1. amorphous Sb50Se50: r2SCAN+rVV10 (remark: a learned potential made the glass; this method failed its lab check; its conductivities tend to be low) κ_AF at 100 K 0.154 W/(m K), κ_AF at 150 K 0.163 W/(m K), κ_AF at 200 K 0.167 W/(m K), κ_AF at 250 K 0.169 W/(m K), κ_AF at 400 K 0.171 W/(m K), κ_AF at 500 K 0.172 W/(m K)
2. BaSi(PO₄)₂ (space group C2/m), (001) facet, terminated by half a layer of Ba over O, from the bulk band edges: r2SCAN meta-GGA CBM depth below vacuum -2.32 eV
3. Bi₂Sb₂S₃Te₃ (space group P2/m), atomically thin sheet, 3 layers: HSE06+D3 energy of cleavage 0.24 J m⁻²
4. FePtSb₆ (space group C2/m): r2SCAN+rVV10 Fe–Sb nearest-neighbor distance 2.51 Å, Pt–Sb nearest-neighbor distance 2.64 Å
5. Y₂IrGa (space group P4/mmm): r2SCAN meta-GGA ε_2^inter(0.5 eV) 39, ε_2^inter(0.75 eV) 45, ε_2^inter(1 eV) 29, ε_2^inter(1.25 eV) 19, ε_2^inter(1.5 eV) 18, ε_2^inter(2 eV) 14
6. Ba₈Ti₃Nb₄O₂₄ (space group P3m1): r2SCAN meta-GGA Ba 5p orbital occupancy per atom 5.9, barium 5p band centre (filled states only, valence band top at zero) -10.45 eV, Ti 3d orbital occupancy per atom 2.0, titanium 3d band centre (filled states only, valence band top at zero) -2.98 eV, Nb 4d orbital occupancy per atom 2.6, niobium 4d band centre (filled states only, valence band top at zero) -3.46 eV
7. scheelite-type CaMoO₄ (space group I4₁/a), +1% biaxial strain in the (110) plane, other dimensions held: MGGAC calculated E_gap 4.15 eV [experimental value: unstrained CaMoO4 (tetragonal scheelite, I41/a): band gap 3.79 eV (powder, UV-vis diffuse reflectance)]
8. Cs3Ce2YS6 (space group C2/m): r2SCAN+rVV10 volume magnetization μ_0M 0.064 T
9. zircon-type HfSiO₄, complex of fluorine substituting for oxygen and titanium substituting for hafnium: HSE06 hybrid DFT (remark: shallow levels aren't counted) most positive stable charge state 1 e
10. Ni4Ga3Si (space group R3): r2SCAN meta-GGA bare Drude plasma energy 4.20 eV, position of the lowest plasmon resonance 18.16 eV, absorptance averaged over the solar spectrum in the opaque limit 46 %, light transmittance τ_v of a 10 nm layer 21 %, spectral width of the indefinite-permittivity range 0.00 eV, mean ε2 over 800–2500 nm (interband only, no Drude term) 24
11. ThOTe (space group P4/nmm), no spin: r2SCAN meta-GGA ΔE_f -2.90 eV atom⁻¹
12. Sr₃In₉Al₂ (space group Immm): r2SCAN meta-GGA ε_2^inter(0.5 eV) 82, ε_2^inter(0.75 eV) 49, ε_2^inter(1 eV) 40, ε_2^inter(1.25 eV) 35, ε_2^inter(1.5 eV) 29, ε_2^inter(2 eV) 29
13. TaMn₄Pt₁₅ (space group P4/mmm): r2SCAN meta-GGA Mn spin moment magnitude (with SOC) 4.09 Bohr magnetons, net spin magnetic moment including spin–orbit interaction 18.55 μB per formula unit
14. LiVS₂ (space group P3̄m1), neutral sulfur monovacancy, S-rich: r2SCAN meta-GGA formation energy before geometry optimization 3.35 eV
15. Ti₃Co₂Ag (space group P4/mmm): r2SCAN meta-GGA volume magnetization μ_0M 0.38 T, spin polarisation P(E_F) 50 %
16. NaYAt4 (space group P2/m): r2SCAN+rVV10 Y–At nearest-neighbor distance 3.09 Å, Na–At nearest-neighbor distance 3.24 Å
17. CsCl-type CsBr (space group Pm-3m), electrons: r2SCAN with spin–orbit coupling Seebeck coefficient (1e+18 cm⁻³ doping, 900 K) -654 μV/K, Seebeck coefficient (1e+19 cm⁻³ doping, 900 K) -456 μV/K, Seebeck coefficient (1e+20 cm⁻³ doping, 900 K) -262 μV/K, Seebeck coefficient (1e+21 cm⁻³ doping, 900 K) -103 μV/K
18. KNiIrBr₆ (space group P312): r2SCAN+U+rVV10 net magnetic moment μ 0.22 μB/atom
19. Y3ScO6 (space group Ia-3), Pm on Y's site: r2SCAN with HSE06 band edges (remark: 4f levels left out) (0/-) thermodynamic transition level above the valence band edge 5.04 eV, (0/-) thermodynamic transition level below the conduction band edge 0.33 eV, (-/2-) thermodynamic transition level above the valence band edge 5.21 eV, (-/2-) thermodynamic transition level below the conduction band edge 0.15 eV
20. ScPdGa₃ (space group Pm3̄m): r2SCAN meta-GGA N(E_F) 0.41 per eV per atom
21. Al0.125Ga0.875Sb/In0.125Al0.875Sb on GaSb(001): HSE06 with spin–orbit coupling E_c(In₀.₁₂₅Al₀.₈₇₅Sb) - E_c(Al₀.₁₂₅Ga₀.₈₇₅Sb) 0.361 eV, E_v(Al₀.₁₂₅Ga₀.₈₇₅Sb) - E_v(In₀.₁₂₅Al₀.₈₇₅Sb) 0.275 eV, calculated band gap of Al₀.₁₂₅Ga₀.₈₇₅Sb 0.716 eV, calculated band gap of In₀.₁₂₅Al₀.₈₇₅Sb 1.352 eV
22. Fe₂(SeO₃)₃·H₂O (space group P2₁/c): HSE06 hybrid DFT calculated minimum direct energy gap 3.60 eV
23. Tl₄CaBr₆ (space group R3̄c): r2SCAN+rVV10 mean Tl Bader volume 32.4 Å^3, mean Ca Bader volume 13.3 Å^3, mean Br Bader volume 37.3 Å^3
24. LiRhO2 (space group Fd-3m): HSE06 hybrid DFT volume 9.4 Å^3/atom